Calculated properties

Compound  Space group  Case  Method  Volume per atom [Å³/atom]  experimental value
Ti6PtGe  Pm-3, no. 200  -  DFT-r2SCAN  16  -
Tc3N  P-6m2, no. 187  -  DFT-r2SCAN  12  -
SO3ClF  P2_1, no. 4  -  r2SCAN+D4  17  -
Li4(BH4)(NH2)3  I213  -  DFT-r2SCAN  8  volume = 8.42 Å³/atom (293 K, diffraction)
LuAg2  P6222  -  DFT-r2SCAN  21  -
face-centered cubic metallic silver  -  -  BLYP  19  volume = 17.05 Å³/atom (293 K, diffraction)
cubic rhenium(VI) oxide  -  external pressure of 20 GPa  revPBE  13  ReO3 (Pm-3m) at ambient pressure: volume = 13.02 Å³/atom (diffraction)
Sm2Te3  Pnma  -  DFT-r2SCAN  32  -
Sr4TeS3  Pm-3m  -  DFT-PBEsol  29  -
K2SrWO5  Imm2, no. 44  -  DFT-PBEsol  17  -
KTiBr3  Pnma  -  r2SCAN+rVV10  29  -
beryllium carbonate  I4_1/acd, no. 142  -  DFT-r2SCAN  10  -
KAgZnS2  I-4m2, no. 119  -  DFT-r2SCAN  22  -
YCoNiP2  I-4m2, no. 119  -  DFT-r2SCAN  14  -
Mo2AsP  P-6m2  -  PBEsol+SOC  15  -
ordered Sr0.5Ca0.5Te  P4/mmm, no. 123  -  DFT-PBEsol  34  -